Reported measurements

Q: What unit cell volume has been measured for CsMgCl3 (P63/mmc, 10 atoms per cell)?
A: 283.1 Å³.

Task: give the experimental result for V2P2PbO10 (P21/c, Z = 4, diffraction).
Answer: unit cell volume 753.4 Å³

Task: give the experimental result for CsBe2BO3F2 (R32, hexagonal axes, 27 atoms per cell, single crystal).
Answer: unit cell volume 360.5 Å³

Q: What unit cell volume has been measured for KAlO2 (cubic, C9 type, Fd-3m, Z = 8)?
A: 474.6 Å³.

Q: What unit cell volume has been measured for Zn2VO4 (spinel, Fd-3m, Z = 8)?
A: 589.3 Å³.

Task: give the experimental result for C5H4N3O2 (P-1, Z = 2, 100 K, diffraction).
Answer: unit cell volume 295.9 Å³

Q: What unit cell volume has been measured for UO2 (Fm-3m, Z = 4, diffraction)?
A: 163.5 Å³.

Task: give the experimental result for Cs2KFeC6N6 (P21/c, 32 atoms per cell, diffraction).
Answer: unit cell volume 669.5 Å³